{"formula": "Ni4Mo (I4/m, 10 atoms per cell)", "source": "experimental", "unit-cell volume": "116.6 Å³, or 11.66 Å³ per atom"}